{"compound": "Ba2AgC", "space_group": "P1", "method": "r²SCAN", "average volume per atom [Å^3/atom]": 33.6}
{"compound": "HfTa2C2", "space_group": "R-3m", "method": "r²SCAN", "average volume per atom [Å^3/atom]": 13.3}
{"compound": "Pb8MnZr7O24", "space_group": "Pm-3m", "method": "r2SCANh", "average volume per atom [Å^3/atom]": 14.0}
{"compound": "SnTaSe2", "space_group": "C2", "method": "r²SCAN", "average volume per atom [Å^3/atom]": 24.0}
{"compound": "BaYMnS4", "space_group": "P-1", "method": "r²SCAN", "average volume per atom [Å^3/atom]": 24.4}
{"compound": "tetragonal BaTiO3", "space_group": "P4mm", "method": "r2SCANh", "average volume per atom [Å^3/atom]": 12.9, "lab value": "volume = 12.81 Å³/atom (298 K, diffraction)"}
{"compound": "Nb2PtAu", "space_group": "P4/mmm", "method": "r²SCAN", "average volume per atom [Å^3/atom]": 16.7}
{"compound": "In3AsSeS", "space_group": "C2", "method": "PET-MAD-S 1.6 (machine-learned potential)", "average volume per atom [Å^3/atom]": 23.5}
{"compound": "Pt2Si", "space_group": "I4/mmm", "system": "+1.2% biaxial strain in the (100) plane", "method": "r2SCAN+D3(BJ)-ATM+SOC", "average volume per atom [Å^3/atom]": 15.4, "lab value": "unstrained Pt2Si (I4/mmm): volume = 15.49 Å³/atom (diffraction)"}
{"compound": "AgGe2Te3", "space_group": "C2/c", "method": "MACE-MPA-0 (machine-learned potential)", "average volume per atom [Å^3/atom]": 26.4}
{"compound": "K3Ga3Sn12Ge8", "space_group": "Pm-3n", "method": "r²SCAN", "average volume per atom [Å^3/atom]": 29.6}
{"compound": "Ba4Hf2ZrTiS12", "space_group": "I4mm", "method": "SevenNet-l3i5 (machine-learned potential)", "average volume per atom [Å^3/atom]": 24.8}
{"compound": "Y3Ni8Ir", "space_group": "R-3m", "method": "r²SCAN", "average volume per atom [Å^3/atom]": 14.5}
{"compound": "WV3C4", "space_group": "Pmm2", "method": "HSE06", "average volume per atom [Å^3/atom]": 9.3}
{"compound": "InGaAsP", "space_group": "R3m", "method": "r2SCAN+rVV10", "average volume per atom [Å^3/atom]": 24.0}
{"compound": "Ca6Si2SO", "space_group": "C2/m", "method": "BEEF-vdW", "average volume per atom [Å^3/atom]": 24.9}
{"compound": "LaYTiO5", "space_group": "P4/mmm", "method": "r²SCAN", "average volume per atom [Å^3/atom]": 16.3}
{"compound": "In4HgTe3", "space_group": "P2/c", "method": "PBEsol", "average volume per atom [Å^3/atom]": 28.8}
{"compound": "YCr2AlO6", "space_group": "R3", "system": "ordering with R3 symmetry, 50% of pairs unlike", "method": "PBEsol", "remark": "not the ground state", "average volume per atom [Å^3/atom]": 10.1}
{"compound": "Sr2BiIrO6", "space_group": "R-3", "method": "r²SCAN", "average volume per atom [Å^3/atom]": 14.3}
{"compound": "LaMoO5", "space_group": "P-1", "method": "r²SCAN", "average volume per atom [Å^3/atom]": 13.1}
{"compound": "NaNiPdO4", "space_group": "Imma", "method": "r2SCAN+U", "average volume per atom [Å^3/atom]": 11.3}
{"compound": "Rb6O(PO4)Cl", "space_group": "F-43m", "method": "r²SCAN", "average volume per atom [Å^3/atom]": 25.3}
{"compound": "C5H10N2O6", "space_group": "P21", "system": "at 8 GPa", "method": "HSE06+D3(BJ)", "average volume per atom [Å^3/atom]": 7.0, "lab value": "C5H10N2O6 (P21) at ambient pressure: volume = 9.01 Å³/atom (80 K, diffraction)"}